Simulation summary

ZrMn6Fe6 (Cm, No. 8) was studied in r²SCAN, where its bulk modulus equals 114 GPa. Sr2NiSi (R3m) was studied in PBEsol, where its bulk modulus equals 26 GPa. alpha-cristobalite SiO2 (P43212) was studied in PET-OMAD-S (machine-learned potential), where its bulk modulus equals 11 GPa. In experiments on SiO2 (P43212), the bulk modulus is 16.4 GPa (α-cristobalite, 298 K, adiabatic). Within r²SCAN, TiTaMo (Cmcm, No. 63) is found to have a bulk modulus of 183 GPa. Within HSE06, orthorhombic beryllium silicon nitride (Pna21, No. 33) is found to have a bulk modulus of 240 GPa. Within r²SCAN, HfTa2O7 (Pnna, No. 52) is found to have a bulk modulus of 155 GPa. Mg7Mn5O12 (P3m1, No. 156) was studied in r2SCAN+U, where its bulk modulus equals 163 GPa. Mn2N (P-31m) was studied in HSE06 (remark: doubtful), where its bulk modulus equals 120 GPa. TiMn2C (P4/nmm) was studied in r²SCAN, where its bulk modulus equals 129 GPa. V5Ge3B (P63/mcm, No. 193) was studied in r²SCAN, where its bulk modulus equals 137 GPa. Nb2CuAg3 (P-6m2, No. 187) was studied in HSE06, where its bulk modulus equals 140 GPa. LiZnPSe4 (I-4) was studied in PBEsol, where its bulk modulus equals 26 GPa. Nb6MoOs (Pmmm) was studied in MACE-MPA-0 (machine-learned potential), where its bulk modulus equals 245 GPa. Within r2SCAN+U, YNiF5 (C2/c, No. 15) is found to have a bulk modulus of 100 GPa. Within r²SCAN, Ca3C3S (P1, No. 1) is found to have a bulk modulus of 67 GPa. Within r2SCAN+rVV10, Ca2CuSb2 (Cmc21, No. 36) is found to have a bulk modulus of 40 GPa. α-quartz BeF2 (P3121) was studied in r²SCAN, where its bulk modulus equals 24 GPa. In the lab, BeF2 (amorphous) shows a bulk modulus of 19 GPa (adiabatic). Within r²SCAN, Ac (actinium) (Fm-3m, No. 225) is found to have a bulk modulus of 22 GPa. SnGeSc4Te8 (R3m, No. 160) was studied in PET-MAD-S 1.6 (machine-learned potential), where its bulk modulus equals 41 GPa. Within PBEsol, Pd3Se2 (R32) is found to have a bulk modulus of 108 GPa. Within PBEsol, BeZnCdS2Se (P21, No. 4) is found to have a bulk modulus of 73 GPa. CaInVF6 (P312, No. 149) was studied in r2SCAN+U, where its bulk modulus equals 33 GPa. Within PET-OMat-S (machine-learned potential), AgPtCu2 (P2/m, No. 10) (superlattice with a 1 + 1 repeat) is found to have a bulk modulus of 149 GPa. Pd6Au5Bi (Immm, No. 71) was studied in r²SCAN, where its bulk modulus equals 154 GPa. Within r²SCAN, MoSi2-type Zr2Pd (I4/mmm) is found to have a bulk modulus of 130 GPa. AgMnZrS4 (Imma, No. 74) was studied in r²SCAN, where its bulk modulus equals 69 GPa. Sr(NO3)2 (strontium nitrate) (Pa-3, No. 205) was studied in revPBE, where its bulk modulus equals 18 GPa. When it is measured, the bulk modulus is 33.7 GPa (at 293 K). Within PBEsol, ScVAu4 (P4/mmm, No. 123) is found to have a bulk modulus of 156 GPa. Within PBEsol, Rb4Sn3GeSb2Bi2 (Cm, No. 8) is found to have a bulk modulus of 23 GPa. BaPt2B (Ima2, No. 46) was studied in r²SCAN, where its bulk modulus equals 93 GPa. Within r2SCAN+rVV10, CuScTe2 (R3m, No. 160) is found to have a bulk modulus of 63 GPa. Within r²SCAN, Hf2TiZn3 (P4/mmm) is found to have a bulk modulus of 125 GPa.